DFT results

Within r²SCAN+D3(BJ), C18H12N4 (No. 2) (at 1.5 GPa) (remark: doubtful) is found to have a hole conductivity effective mass (directional harmonic mean) of 0.580 m_0.
RuOF2 (No. 71) was studied in r²SCAN+rVV10, where its ⟨V_Bader⟩(Ru) equals 11.1 Å^3, its ⟨V_Bader⟩(O) equals 12.2 Å^3 and its ⟨V_Bader⟩(F) equals 12.2 Å^3.
GeSe (No. 51) (on the lattice of GeS) was studied in r²SCAN+D3(BJ), where its spectral reflectance at 589 nm equals 22.86 %, its real refractive index (589 nm) equals 2.801, its k at 589 nm equals 0.277, its real refractive index (193 nm) equals 1.894 and its k at 193 nm equals 2.301. In the lab, unstrained GeSe (Pnma) shows a refractive index of 4.25 (at 589 nm).
Within DFT (r2SCAN), Sr4YTi3O12 (Im-3m) is found to have a saturation magnetic polarisation Js of 0.045 T and a spin polarization of the density of states at the Fermi level of -81 %.
Within r²SCAN+rVV10, GaSiPS (No. 156) (at 300 K) is found to have a frequency below which phonons contribute 50% of κL in 100 nm grains of 101 cm⁻¹ and a frequency below which phonons contribute 90% of κL in 100 nm grains of 189 cm⁻¹.
C20H24As2Cl2O4S4 (No. 2) was studied in r²SCAN + SOC, where its Eg (r2SCAN+SOC) equals 2.51 eV.
The (110) surface of CaAuInGa (Cmc21) (12.5 Å film) was studied in DFT (r2SCAN), where its surface formation energy equals 0.94 J m-2.
An interstitial Cu atom in α-SrCN2 (in the growth that favours it most) was studied in r²SCAN with HSE06 band edges, where its defect formation energy at the valence band maximum (q = +2) equals -0.20 eV, its defect formation energy at the valence band maximum (q = +1) equals -0.02 eV, its defect formation energy at the valence band maximum (q = 0) equals 3.55 eV and its defect formation energy at the valence band maximum (q = -1) equals 7.36 eV.
orthorhombic strontium zirconate (010)/orthorhombic strontium pyroniobate (010), lattice match 2 was studied in r²SCAN+rVV10 with HSE06 band edges, where its valence band discontinuity ΔEv (positive if higher in SrZrO3) equals 0.862 eV and its conduction band discontinuity ΔEc (positive if higher in SrZrO3) equals 2.11 eV.
Within DFT (r2SCAN), Ba3In2O6 (I4/mmm) is found to have an average electron effective mass of 0.36 m_0.
Within a hybrid's calculation of manganese's light (HSE06 ΔSCF on r²SCAN+U's structure, scaled to measurement), farringtonite Mg3(PO4)2 (No. 14) is found to have a Mn²⁺ emission energy of 1.998 eV.
YBi (P63/mmc) was studied in r²SCAN+rVV10, where its DOS at the Fermi level (SOC included) equals 0.17 per eV per atom.
Within G0W0+BSE, TeF6 (No. 229) (at 6 GPa) is found to have an Eb (lowest direct exciton) of 3.531 eV, a first bright exciton energy EX of 8.772 eV and a BSE refractive index at 589 nm of 1.386.
Within hybrid DFT (HSE06), interstitial H in Cd7ZnTe8 (F-43m) is found to have a trap level Et − Ev (+1/-1) of 1.19 eV and a trap depth Ec − Et (+1/-1) of 0.41 eV.
Within r²SCAN+rVV10 with HSE06 band edges, a Ho-on-Na substitution in double perovskite Cs2NaErCl6 (in the growth that favours it most) is found to have a formation energy with the Fermi level at midgap of -1.95 eV.
NbVW2 (No. 65) was studied in hybrid DFT (HSE06), where its lowest zone-center optical phonon frequency (negative if imaginary) equals 87.88 cm⁻¹.
Ba2In2Si3O10S (Pca21) was studied in hybrid DFT (HSE06), where its calculated direct band gap equals 4.49 eV and its calculated Eg^SOC equals 4.44 eV. In the lab, Ba2In2Si3O10S (orthorhombic) shows a band gap of 4.64 eV.
BiZnInF6 (No. 149) was studied in r²SCAN shifted to the HSE06 gap + SOC, where its direct optical absorption onset E_onset at 1 μm⁻¹ equals 3.70 eV, its calculated onset–gap separation (E_onset − E_gap) equals 0.12 eV, its direct optical absorption onset E_onset at 10 μm⁻¹ equals 3.87 eV, its direct absorption coefficient at 589 nm equals 0.00 per μm and its maximum theoretical PV efficiency for a 0.5-micrometer-thick absorber (direct absorption only) equals 0.5 %.
Ba2PdCuAl4 (No. 38) was studied in DFT (r2SCAN), where its hyperbolic window width equals 0.00 eV and its average imaginary part of the interband relative permittivity (800–2500 nm) equals 29.
Cd4Ag (No. 87) was studied in MS-PBEl, where its volume equals 20.2 A^3/atom.
Within r²SCAN+rVV10, Bi2Se2S (No. 166) (at 600 K) is found to have a κph of 1.2 W/m-K, an isotopically pure κph of 1.2 W/m-K, a lattice thermal conductivity κL for 100 nm grains of 0.97 W/m-K, a phononic thermal diffusivity of 0.84 mm²/s, a heat capacity at constant volume (Cv) of 1.46 MJ/(m³ K) and a heat-capacity-weighted anharmonic linewidth (% of frequency) of 7.4.
La2Au3Zn4Sn (No. 115) was studied in DFT (r2SCAN), where its ρλ along the worst axis equals 38.1 ×10⁻¹⁶ Ω m².
Ba4Al3Si5 (No. 187) was studied in DFT (r2SCAN), where its reflectivity at 450 nm equals 37 %, its reflectivity at 550 nm equals 34 %, its reflectivity at 633 nm equals 33 % and its reflectivity at 650 nm equals 32 %.
Within DFT (r2SCAN), ScCoRh2C (No. 123) is found to have a n(C 2p) per atom summed over filled states of 3.3 and an occupied C 2p band center relative to the Fermi level of -6.10 eV.